Computed values

MACE-MPA-0 (machine-learned potential) run on trigonal PbSbAsO6 [P312, trigonal] finished: mean atomic volume = 14.3 A^3/atom
PBEsol run on Ga4In2PSb5 [P3m1], +1.2% biaxial strain in the (11-20) plane finished: mean atomic volume = 29.6 A^3/atom
r2SCAN run on Ir2ZnIn4 [R-3m] finished: mean atomic volume = 21.7 A^3/atom
PET-OMAD-S+D3(BJ) (machine-learned potential) run on trigonal MoCl6 [P-31m, trigonal], pressurized to 0.5 GPa finished: mean atomic volume = 21.9 A^3/atom
r2SCAN run on orthorhombic KLiTiO3 [Cmcm, orthorhombic] finished: mean atomic volume = 12.5 A^3/atom
r2SCAN run on tetragonal AuCu2AsSe4 [P-42m, tetragonal] finished: mean atomic volume = 20.9 A^3/atom
r2SCAN run on rhombohedral B6P [R-3m, rhombohedral] finished: mean atomic volume = 8.7 A^3/atom
GFN1-xTB (tight binding) run on hexagonal Ge3PbC4 [P-6m2, hexagonal] (remark: doubtful: it relaxed to a cell whose proportions differ from the given one's by over 8%) finished: mean atomic volume = 19.9 A^3/atom
r2SCAN run on orthorhombic Na3YF8 [Immm, orthorhombic] finished: mean atomic volume = 13.0 A^3/atom
r2SCAN+rVV10 run on monoclinic NaSb [P2_1/c, monoclinic] finished: mean atomic volume = 29.2 A^3/atom; vs measured: volume 29.80 Å³/atom (diffraction)
PBE0+SOC run on Ag2Ga2SeSTe2 [C2], +1% biaxial strain in the (001) plane finished: mean atomic volume = 27.2 A^3/atom
PET-MAD-S 1.6 (machine-learned potential) run on rock salt GaTe finished: mean atomic volume = 25.2 A^3/atom; vs measured: GaTe (C2/m): volume 29.94 Å³/atom (diffraction)
r2SCAN+U run on hexagonal BaCoSiO4 [P6_3, hexagonal] finished: mean atomic volume = 14.9 A^3/atom
r2SCAN+U run on monoclinic SrLaFeMoO6 [P2_1, monoclinic] finished: mean atomic volume = 12.7 A^3/atom
r2SCAN run on Gd2(SO4)3 [R-3c] finished: mean atomic volume = 17.7 A^3/atom
r2SCAN run on tetragonal NbPd14Sb [P4/mmm, tetragonal] finished: mean atomic volume = 15.3 A^3/atom
rigid-ion Morse (force field) run on trigonal BaZnO2 [P3_121, trigonal], uniaxial [0001] strain of -1.2% finished: mean atomic volume = 17.0 A^3/atom; vs measured: unstrained BaZnO2 (P3121): volume 17.00 Å³/atom (diffraction)
r2SCAN run on trigonal Hf9Zr12N22 [P-3m1, trigonal] finished: mean atomic volume = 12.0 A^3/atom
r2SCAN run on NaAlP2O7 [P21/c] finished: mean atomic volume = 10.9 A^3/atom; vs measured: volume 10.93 Å³/atom (diffraction)
r2SCAN+rVV10 run on trigonal GeBi4Te7 [P-3m1, trigonal], (0001) biaxial strain, ε = -1% finished: mean atomic volume = 33.2 A^3/atom
r2SCAN+rVV10 run on cubic Rb6MgCl8 [Fm-3m, cubic] finished: mean atomic volume = 35.3 A^3/atom
r2SCAN+rVV10 run on BaBe4SnO7 [P63mc] finished: mean atomic volume = 9.4 A^3/atom
r2SCAN run on monoclinic YTiO3F [C2/m, monoclinic] finished: mean atomic volume = 13.6 A^3/atom
LDA run on CdHgSe2 [Cm] finished: mean atomic volume = 27.2 A^3/atom